minyulite (KAl₂(PO₄)₂F·4H₂O) | r2SCAN (remark: signs depend on the cell's orientation) | second-harmonic coefficient (d32): 0.52 pm/V | second-harmonic coefficient (d31): 0.38 pm/V | second-harmonic coefficient (d33): -0.11 pm/V
2H-MoSe₂ | r2SCAN+rVV10 | calculated band gap: 1.1 eV [experiment: band gap = 1.08 eV (2H, 300 K, photocurrent spectroscopy)]
Mg₄Ru₅P₂ (Pbam) | r2SCAN | volume: 15 Å³ per atom
BaSrInWO₆ (C2/c) | r2SCAN+U | hole mass (at 3° from the normal to the bc plane): 4.3 m_e | hole mass (along b): 11 m_e | hole mass (at 3° from c): 15 m_e
LiFeCo₂ (P4/mmm) | r2SCAN | net magnetic moment: 1.5 μB per atom
Ga₂SbS₄ (I4/m) | r2SCAN+rVV10 | electron mass (in the ab plane): 7.4 m_e | electron mass (along c): 12 m_e
Ag6ScF12 (R-3) | r2SCAN | shear modulus: 14.7 GPa | Young's modulus: 41.0 GPa | Poisson ratio: 0.39 | density: 5.46 g/cm³ | hydrostatic bulk modulus: 62.0 GPa | universal anisotropy index: 0.33
CsCl-type TiCo, Au replacing Ti, 1-in-16 replacement | r2SCAN | substitution energy: 0.7 eV
SrYO (C2/m) | r2SCAN | formation energy: -2.1 eV per atom
CaHfIrO₆ (P3̄1c) | r2SCAN (remark: without LO-TO splitting) | highest zone-center phonon frequency: 705 cm⁻¹
K₂YSbSe₄ (P2/m), N replacing Se (next to 1 Sb and 2 Y), 1-in-16 replacement | HSE06 | calculated gap between filled and empty levels: 0.000 eV
LiLaGe (P63mc), (20-23) surface | r2SCAN | surface energy: 1.0 J/m²